formula  space group  case  theory  remark  result  expt.
Na3AmCl6  R3  -  r²SCAN+rVV10  -  V/N 26.1 A^3/atom  -
Al2TeO6  P-31m  +3% biaxial strain in the (11-20) plane  DFT (PBEsol)  -  E_strained − E_unstrained 22.47 meV per atom; avg. in-plane stress (+ = tension) 12.47 GPa  -
Sn5SbSe4  I4/m  -  r²SCAN+rVV10  -  reflectance at 450 nm 65 %; reflectance at 550 nm 67 %; reflectance at 633 nm 63 %; reflectance at 650 nm 63 %  -
BaAg5(0001) (P6/mmm) grown on SnS2(0001) (P-3m1)  -  -  r²SCAN+rVV10  this method failed a lab check: work of separation  separation work 1.04 J/m2  -
CO2 (carbon dioxide)  P42/mnm  at 1.5 GPa  rVV10  -  V/N 12.6 A^3/atom  CO2 (Pa-3) at ambient pressure: volume = 14.82 Å³/atom (150 K, diffraction)
Nb2WB6  R-3m  on the lattice of Mo2WB6  AM05  -  DOS within ~0.2 eV of EF 0.388 states/eV per atom  -
Li2AgPbCl6  C2/c  -  r²SCAN+rVV10  -  Ag-site μ_spin magnitude (incl. SOC) 0.36 Bohr magnetons  -
Sc5Mg2Co2  Cmce  -  r2SCAN meta-GGA  -  calculated E_gap 0.00 eV  -